Computed values

With DFT (r2SCAN), we obtain for Rb2SiH2F4 [C2/m] a principal EFG component Vzz at the Rb site of 1.39 ×10²¹ V/m², an EFG asymmetry parameter η at the Rb site of 0.87, a Rb quadrupolar coupling constant CQ (absolute value) of 4.48 MHz, a position of the highest-frequency peak in the rubidium NQR spectrum of 2.51 MHz, a principal EFG component Vzz at the Si site of -8.89 ×10²¹ V/m² and an EFG asymmetry parameter η at the Si site of 0.02.
With r2SCAN+rVV10, we obtain for La6GeAs3Cl2 [C2/m] an unscreened Drude plasma energy of 3.53 eV, a lowest plasmon energy of 10.50 eV, a percentage of solar radiation absorbed by an opaque slab of 63 %, a luminous transmittance of a 10 nm thick film of 59 %, a spectral extent of optical hyperbolicity of 0.00 eV and a mean interband ε″ (800–2500 nm) of 5.0.
Calculations on Ti5Ga2Ge [I4/mcm] with DFT (r2SCAN) yield a ρλ along the worst axis of 27.6 ×10⁻¹⁶ Ω m² and a spin polarization P of the electric current of 33 %.
With r2SCAN+rVV10, we obtain for TlSr2YBr8 [P2/m] a principal EFG component Vzz at the Tl site of 8.94 ×10²¹ V/m², an EFG asymmetry parameter η at the Tl site of 1, a principal EFG component Vzz at the Sr site of 2.14 ×10²¹ V/m², an EFG asymmetry parameter η at the Sr site of 0.97, a Sr quadrupolar coupling constant CQ (absolute value) of 15.8 MHz and a position of the highest-frequency peak in the strontium NQR spectrum of 2.42 MHz.
Calculations on Pt2Bi2Te [P21/m] with r2SCAN+rVV10 yield a real part ε1 of the complex permittivity for 633 nm light of -2.0 and an Im(ε) at 633 nm of 24.
With DFT (r2SCAN), we obtain for NaAg2Be2F7 [R32] an energy above the ground-state hull of 44 meV atom⁻¹, a crystal binding energy relative to isolated atoms of 4.33 eV/atom and a crystallographic density Dx of 4.36 g/cm^3.
Calculations on Si2SO3 [C2] with PET-OMAD-S (machine-learned potential) yield a volume per atom of 16.7 A^3/atom.
Calculations on BaAu2Cu3 [P6/mmm] with PET-OMat-S (machine-learned potential) yield a lowest Γ-point phonon frequency excluding acoustic modes (imaginary reported as negative) of 47.46 1/cm.
With DFT (r2SCAN), we obtain for TiTaC2 [R-3m] (remark: metallic, and in good metals electrons carry most of the heat) an electronic thermal conductivity κe at 300 K estimated using the Wiedemann-Franz law of 48 W m-1 K-1, a B/G of 1.34, a vl of 7.77 km/s, a transverse acoustic velocity of 4.76 km/s, a Debye velocity of 5.25 km/s, a θ_Debye of 711 K and a theoretical minimum κL of 2.0 W m-1 K-1.
Calculations on BaMnBr6 [C2/c] with r2SCAN+U+rVV10 yield a volume per atom of 30.8 A^3/atom.
With HISS, we obtain for NbAu3 [P4/mmm] a theoretical Eg of 0.00 eV.
With DFT (r2SCAN), we obtain for BaCa2Au [Immm] a 5p orbital population per Ba atom (occupied states) of 6.0, a centre of gravity of the occupied Ba 5p states with respect to the Fermi energy of -14.40 eV, a 5d orbital population per Au atom (occupied states) of 9.9 and a centre of gravity of the occupied Au 5d states with respect to the Fermi energy of -4.64 eV.
With DFT (r2SCAN), we obtain for RuTa2O7F [Cmmm] (at a temperature of 300 K) a lattice thermal conductivity along the a axis of 12 W m-1 K-1, a lattice thermal conductivity κl in the b direction of 14 W m-1 K-1 and a κ_lat (c axis) of 17 W m-1 K-1.
With r2SCAN+rVV10, we obtain for La6Mg2ON [Fm-3m] a ħω_p of 4.04 eV, a root mean square (RMS) electron velocity on the Fermi surface of 4.75 ×10⁵ m/s and a bulk resistivity × electron mean free path of 14.8 ×10⁻¹⁶ Ω m².
Calculations on Au9Sn [C2/m] with PET-OMat-S (machine-learned potential) yield a lowest Γ-point phonon frequency excluding acoustic modes (imaginary reported as negative) of 27.33 1/cm.
Calculations on La2Fe17 [R-3m] with hybrid DFT (HSE06) yield an average DOS within approximately ±0.4 eV of the Fermi level of 0.430 states/eV per atom, a near-EF spin polarization of -41.76 % and a largest atomic spin magnetic moment of 3.018 μ_B.
With DFT (r2SCAN), we obtain for Mg2In5 [I4/mmm] a Fermi-level DOS projected onto In 5s orbitals (per eV per In atom) of 0.060 and a Fermi-level DOS projected onto In 5p orbitals (per eV per In atom) of 0.29.
Calculations on Gd6NiTe2 [P-62m] with r2SCAN+rVV10 yield an average on-site force constant of Gd of 79 N/m, an average on-site force constant of Ni of 48 N/m and an average on-site force constant of Te of 90 N/m.
Calculations on Sc2ZrAs2 [P4/mbm] with DFT (r2SCAN) yield an absorptive part of the interband relative permittivity at 3 eV of 14 and an absorptive part of the interband relative permittivity at 5 eV of 11.
Calculations on Hf3SiC [Cmcm] with r2SCAN+rVV10 yield a bandwidth of hyperbolic dispersion of 0.00 eV, a C*ab of 1, a lightness in CIE L*a*b* colour space of 71, a colour coordinate a* of 1, a CIELAB yellow-blue coordinate b* of -1 and a lowest principal plasma energy of 3.26 eV.
Calculations on C8H8N4O2S [Cc] with r2SCAN+rVV10 yield a principal EFG component Vzz at the S site of -1.59 ×10²¹ V/m², an EFG asymmetry parameter η at the S site of 0.15, a S quadrupolar coupling constant CQ (absolute value) of 2.67 MHz and a position of the highest-frequency peak in the sulfur NQR spectrum of 1.34 MHz.
With DFT (r2SCAN), we obtain for YRh4In3 [R-3m] a 5p orbital population per In atom (occupied states) of 2.0 and a centre of gravity of the occupied In 5p states with respect to the Fermi energy of -3.78 eV.
With r2SCAN+rVV10, we obtain for C6H9ClCuN2O4 [P-1] a hole eff. mass (a direction) of 1.4 m_0.
Calculations on NaCu2NbS4 [Ama2] with r2SCANh yield a volume per atom of 24.0 A^3/atom. In the lab, it shows a volume of 23.76 Å³/atom (293 K, diffraction).